How well do first-principles methods describe hcp Co (P63/mmc)?

### Poisson's ratio
| source | value | notes |
|---|---|---|
| lab | 0.3 | - |
| lab | 0.32 | single crystal, Voigt-Reuss average of measured single-crystal constants |
| lab | 0.31 | polycrystal, 295 K |
| OFR2 | 0.302 | calculated |
| rVV10 | 0.293 | calculated |
| AM05 | 0.282 | calculated |
| optB86b-vdW | 0.289 | calculated |
| PBEsol | 0.288 | calculated |
| BLYP | 0.301 | calculated |
| LDA | 0.292 | calculated |
| revPBE+D3 | 0.281 | calculated |
| optB88-vdW | 0.295 | calculated |
| r2SCAN | 0.338 | calculated |
| vdW-DF2 | 0.3 | calculated |
| PBE+D3 | 0.286 | calculated |
| PBE | 0.29 | calculated |
| CHGNet 0.3.0 (machine-learned potential) | 0.35 | calculated |

### Lattice constant c
| source | value | notes |
|---|---|---|
| lab | 4.07 Å | hcp, 298 K, average of several determinations |
| lab | 4.09 Å | hcp, 298 K |
| lab | 4.068 Å | hcp, 298 K |
| r2SCAN+D3 | 3.998 Å | calculated |
| BLYP | 4.089 Å | calculated |
| PBE+D3 | 3.991 Å | calculated |
| rev-vdW-DF2 | 4 Å | calculated |
| B3LYP | 4.046 Å | calculated |
| r2SCAN0 | 4.147 Å | calculated |
| PBE0 | 4.11 Å | calculated |
| HSE06 | 4.468 Å | calculated |
| MS2 | 4.08 Å | calculated |
| LDA | 3.915 Å | calculated |
| r2SCAN | 4.017 Å | calculated |
| PBE | 4.027 Å | calculated |
| r2SCAN+rVV10 | 4.004 Å | calculated |
| PBEsol | 3.962 Å | calculated |

### C12
| source | value | notes |
|---|---|---|
| lab | 165 GPa | single crystal, 298 K |
| r2SCAN0 | 75.1 GPa | calculated |
| revPBE | 160 GPa | calculated |
| CHGNet 0.3.0 (machine-learned potential) | 92.39 GPa | calculated |
| optB88-vdW | 174 GPa | calculated |
| SevenNet-0 (machine-learned potential) | 62.4 GPa | calculated |
| PBEsol | 189.6 GPa | calculated |
| r2SCAN | 218.3 GPa | calculated |
| OFR2 | 205 GPa | calculated |
| LDA | 210.1 GPa | calculated |
| BEEF-vdW | 160 GPa | calculated |
| vdW-DF2 | 142 GPa | calculated |
| optB86b-vdW | 183 GPa | calculated |
| RPBE | 157 GPa | calculated |
| PBE | 170.6 GPa | calculated |

### Heat capacity at 300 K
| source | value | notes |
|---|---|---|
| lab | 5.95 cal/(mol K) | heat capacity, hcp |
| lab | 24.8 J/(mol K) | heat capacity, hcp |
| lab | 24.7 J/(mol K) | heat capacity, 273 to 373 K |
| r2SCAN | 24.6 J/(K mol Co) | calculated |

### C44
| source | value | notes |
|---|---|---|
| lab | 75.3 GPa | hcp, single crystal, 298 K |
| vdW-DF2 | 76 GPa | calculated |
| optB86b-vdW | 105 GPa | calculated |
| EAM (force field) | 65.12 GPa | calculated |
| r2SCAN | 85.2 GPa | calculated |
| PBEsol | 111.1 GPa | calculated |
| AM05 | 113.4 GPa | calculated |
| LDA | 119.3 GPa | calculated |
| SevenNet-0 (machine-learned potential) | 68.47 GPa | calculated |
| PBE | 95.6 GPa | calculated |
| CHGNet 0.3.0 (machine-learned potential) | 17.27 GPa | calculated |
| revPBE+D3 | 112 GPa | calculated |
| rVV10 | 95 GPa | calculated |
| vdW-DF3-opt2 | 104 GPa | calculated |
| MEAM (force field) | 68.78 GPa | calculated |

### Thermal expansion at 300 K
| source | value | notes |
|---|---|---|
| lab | 12.3 10⁻⁶/K | hcp |
| r2SCAN | 15.4 10⁻⁶/K | calculated |

### Band gap
| source | value | notes |
|---|---|---|
| lab | 0 eV | a metal, no gap |
| HSE06 | 0.00 eV | calculated |
| TPSS | 0.00 eV | calculated |
| optB88-vdW | 0.00 eV | calculated |
| PBEsol+SOC | 0.00 eV | calculated |
| rMS-RPBEl | 0.00 eV | calculated |
| mBEEF | 0.00 eV | calculated |
| PBEsol | 0.00 eV | calculated |
| r2SCAN | 0.00 eV | calculated |
| HSEsol | 0.00 eV | calculated |
| revPBE | 0.00 eV | calculated |
| LDA | 0.00 eV | calculated |
| LDA (VWN) | 0.00 eV | calculated |
| PBE | 0.00 eV | calculated |
| WC | 0.00 eV | calculated |

### Resistivity at 300 K
| source | value | notes |
|---|---|---|
| lab | 5.6 μΩ cm | polycrystal, 273 K, handbook value |
| lab | 6.25 μΩ cm | bulk |
| phonons alone in PBEsol, with the spins held in order, at 300 K | 2.56 μΩ cm | calculated |

### Lattice constant a
| source | value | notes |
|---|---|---|
| lab | 2.507 Å | 293 K |
| lab | 2.51 Å | hcp |
| LAK | 2.528 Å | calculated |
| MS2 | 2.464 Å | calculated |
| optB88-vdW | 2.488 Å | calculated |
| PBE | 2.492 Å | calculated |
| r2SCAN+D4 | 2.465 Å | calculated |
| PBE0 | 2.67 Å | calculated |
| HSE06 | 2.499 Å | calculated |
| r2SCAN | 2.467 Å | calculated |
| vdW-DF2 | 2.554 Å | calculated |
| rVV10 | 2.504 Å | calculated |
| PBEsol | 2.454 Å | calculated |
| vdW-DF3-opt2 | 2.473 Å | calculated |
| rev-vdW-DF2 | 2.476 Å | calculated |
| LDA | 2.429 Å | calculated |

### C33
| source | value | notes |
|---|---|---|
| lab | 358.1 GPa | hcp |
| lab | 358 GPa | hexagonal, single crystal, 298 K, adiabatic |
| lab | 357.4 GPa | hexagonal, single crystal, 298 K |
| lab | 373.6 GPa | hcp |
| CHGNet 0.3.0 (machine-learned potential) | 173.1 GPa | calculated |
| PET-OMat-S (machine-learned potential) | 320.6 GPa | calculated |
| PBEsol | 468.7 GPa | calculated |
| PBE | 406.3 GPa | calculated |
| optB86b-vdW | 441 GPa | calculated |
| r2SCAN | 393 GPa | calculated |
| revPBE | 384 GPa | calculated |
| BLYP | 344 GPa | calculated |
| RPBE | 375 GPa | calculated |
| LDA | 507.3 GPa | calculated |
| r2SCAN0 | 247 GPa | calculated |
| vdW-DF-cx | 459 GPa | calculated |
| PBE+D3 | 450 GPa | calculated |
| BEEF-vdW | 383 GPa | calculated |